Computed values

rhombohedral Ni3TeO6 in R3 | PBE | unit-cell parameter a 5.145 Å | cell length c 13.961 Å; vs experiment: a = 5.11, c = 13.74 Å (trigonal (rhombohedral lattice), corundum-related, 300 K, hexagonal setting, X-ray diffraction)
RbTlTeCl6 in P-31c | r2SCAN+rVV10 | electron occupation of the 4p subshell per rubidium atom 6.0 | VBM-referenced center of mass of the occupied Rb 4p partial DOS -9.61 eV | electron occupation of the 6s subshell per thallium atom 2.0 | VBM-referenced center of mass of the occupied Tl 6s partial DOS -3.58 eV | electron occupation of the 6p subshell per thallium atom 0.7 | electron occupation of the 5s subshell per tellurium atom 2.0
orthorhombic RuIr2Sn7 in Fmm2 | r²SCAN | Ru-4d N(EF) per eV per Ru atom 0.23 | Ir-5d N(EF) per eV per Ir atom 0.13 | Sn-5s N(EF) per eV per Sn atom 0.036 | Sn-5p N(EF) per eV per Sn atom 0.29
tetragonal ordered Mg0.8Zn0.2Ga in P4/mmm | r²SCAN | ρλ along the worst axis 10.3 ×10⁻¹⁶ Ω m²
YbGa2Al2 in I4/mmm, (001) surface, ending in half a plane of Al over Ga | r²SCAN | WF 3.98 eV
orthorhombic HgI2 in Cmc2_1 | r2SCAN+rVV10 shifted to the HSE06 gap | refractive index at 589 nm for light polarized along a 2.16 | refractive index nb at 589 nm 2.57 | refractive index n in the crystallographic c direction at λ = 589 nm 2.61; vs experiment: HgI2 (red tetragonal, P42/nmc): refractive index = 2.748 (at 589 nm, in the basal plane), refractive index = 2.455 (along c)
tetragonal Ag2BeGeS4 (121) surface in I-4 | r²SCAN | surface formation energy 0.51 J m-2
hexagonal Zr5CuGe3 in P6_3/mcm | r²SCAN | ρλ along the worst axis 36.2 ×10⁻¹⁶ Ω m²
orthorhombic ZrCrSb in Pnma, +0.8% uniaxial deformation along [010] | r²SCAN | mean atomic volume 20.0 A^3/atom
monoclinic SrGeV2O8 in C2/c, p-type carriers | r2SCAN with spin–orbit coupling | (S²σ/τ)_max at T = 300 K 10 ×10¹⁰ W/(m K² s) | (S²σ/τ)_max at T = 600 K 15 ×10¹⁰ W/(m K² s) | (S²σ/τ)_max at T = 900 K 16 ×10¹⁰ W/(m K² s)
triclinic C28H24Cl2CuN16O8 in P-1 | r2SCAN+rVV10 | net magnetization 0.015 T
CoAlTeO6 in C2/c | r2SCAN+U | density of states effective mass for electrons 10 m₀ | effective conduction band density of states (300 K) 8.2e+20 cm^-3 | spacing of the two lowest conduction bands in the spin channel of the CBM 0.34 eV | mh* 3.7 m₀ | valence band DOS mass 5.1 m₀ | effective valence band density of states (300 K) 2.9e+20 cm^-3
Sr2LaZn2 in P4/mbm | r²SCAN | real part of the dielectric function at 633 nm -7.9 | imaginary part of the dielectric function at 633 nm 16
orthorhombic FeCoNiZnN in Pmmm | RPA@PBEsol (remark: doubtful: it includes the strain energy of another functional's geometry) | formation energy referenced to the P4/mmm phases of Fe2NiZnN and Co2NiZnN 5.881 meV/atom
tetragonal In2Te5 in I4/m, evaluated at temperature T = 600 K | r2SCAN+rVV10 | intragrain lattice thermal conductivity along a for a grain size of 100 nm 0.77 W m⁻¹ K⁻¹ | b-axis κph within one 100 nm crystallite 0.77 W m⁻¹ K⁻¹ | κL ∥ c (within one 100 nm grain) 1.1 W m⁻¹ K⁻¹
ScMo2Al4 in I4/mmm | r²SCAN | computed band gap 0.00 eV
InGa7N8 in Cm, In on Ga's site, site 2a at 0.09 0 0.67, in equilibrium with the phases into which the crystal would decompose | r2SCAN with HSE06 band edges | defect formation energy of the 0 charge state for EF at the valence band edge 0.22 eV
rhombohedral CdIn4As4S in R3m, cobalt substituting for indium, crystallographic site 3a located at 0, 0, 0.2 | r2SCAN+rVV10 with HSE06 band edges | charge-state transition level (0/1-) referenced to the VBM 0.14 eV | charge-state transition level (0/1-) under the CBM 0.33 eV
rhombohedral Ba2MgB6O12 in R-3 | r²SCAN | mean atomic volume 11.4 A^3/atom; vs experiment: volume = 11.57 Å³/atom (293 K, diffraction)
cubic La6C2BiSb in Fm-3m | r²SCAN | bulk modulus 66 GPa
cubic Nb3Fe in Pm-3n | r²SCAN | intraband plasma frequency 2.27 eV | Fermi velocity vF (rms) 2.02 ×10⁵ m/s | resistivity–mean free path product (ρλ) 21.0 ×10⁻¹⁶ Ω m²
cubic In2Ge2O7, strontium substituting for indium, on 1 of 8 sublattice sites | PBEsol | total spin moment per cell 1 μ_B | maximum local spin moment 0.065 μ_B
tetragonal TaNbVRu in P4mm | r²SCAN | bulk modulus 231 GPa
PaAs(100)/BaCu2O2(001) stack | r2SCAN+rVV10 with HSE06 band edges (remark: this method failed a lab check: a barrier's change between two metals on one substrate) | Schottky barrier Φn 0.07 eV | Schottky barrier Φp 2.52 eV
trigonal Ti3C2N in P-3m1 | r²SCAN | frequency of the lowest Γ-point optical mode (negative values denote imaginary frequencies) 182.6 cm-1
triclinic C12H24Ba2Cl2N4NiO18 in P-1 | r2SCAN+U+rVV10 | electric field gradient Vzz at Ba 4.43 ×10²¹ V/m² | EFG asymmetry parameter η at the Ba site 0.20 | modulus of the barium nuclear quadrupole coupling e²Qq/h 25.3 MHz | max. NQR freq. (Ba) 12.7 MHz | electric field gradient Vzz at Ni -3.92 ×10²¹ V/m² | EFG asymmetry parameter η at the Ni site 0.98
tetragonal CdAs2 in I4_122, (110) plane strained biaxially by +2% | r2SCAN+D3(BJ) | computed band gap 0.45 eV; vs experiment: unstrained CdAs2 (I4122): band gap = 1.0 eV (298 K)
ScZrCd6 in P-6m2 | r²SCAN | electric field gradient Vzz at Sc 0.80 ×10²¹ V/m² | EFG asymmetry parameter η at the Sc site 0.07 | modulus of the scandium nuclear quadrupole coupling e²Qq/h 4.27 MHz | max. NQR freq. (Sc) 0.915 MHz | electric field gradient Vzz at Zr 4.84 ×10²¹ V/m² | EFG asymmetry parameter η at the Zr site 0.03
rhombohedral Na3PbCl6 in R-3 | r2SCAN+rVV10 | electric field gradient Vzz at Na -0.79 ×10²¹ V/m² | EFG asymmetry parameter η at the Na site 0.84 | modulus of the sodium nuclear quadrupole coupling e²Qq/h 1.98 MHz | max. NQR freq. (Na) 1.10 MHz
Ni4CuZn in Cmmm | r²SCAN | crystallographic density Dx 9.14 g/cm3
orthorhombic AgSn4 in Ccce | WC | computed band gap 0.00 eV
orthorhombic MnFe2Ge3 in Cmmm | HSE06 (remark: doubtful) | mean atomic volume 16.2 A^3/atom